Simulation summary

formula & symmetry & method & remark & result & lab value \\
\hline
NiP2O7 & P-1 & HSE06 & - & computed direct band gap 2.08 eV; computed energy gap including spin-orbit interaction 1.99 eV & - \\
Na$_{5}$SiAs$_{3}$ & P2$_{1}$/c, no. 14 & r2SCAN & - & silicon electric field gradient (V$_{zz}$) -1.33 ×10²¹ V/m²; asymmetry parameter of the electric field gradient at Si 0.82 & - \\
PrNiC$_{2}$ & Amm2, no. 38 & r2SCAN & - & average volume per atom 14 A^3/atom & - \\
LaPd$_{2}$Ge$_{2}$ & I4/mmm, no. 139 & r2SCAN & metallic, and in good metals electrons carry most of the heat & κ$_{el}$ at 300 K from the Wiedemann–Franz relation 26 W/(m K); K/G 2.66; longitudinal wave velocity 4.49 km/s; transverse speed of sound 2.24 km/s; average speed of sound 2.52 km/s; Debye temperature (Θ$_{D}$) 279 K; minimum lattice thermal conductivity κ$_{min}$ 0.69 W/(m K) & Debye temperature 291 K (ThCr2Si2-type, calorimetric, thermal relaxation calorimetry) \\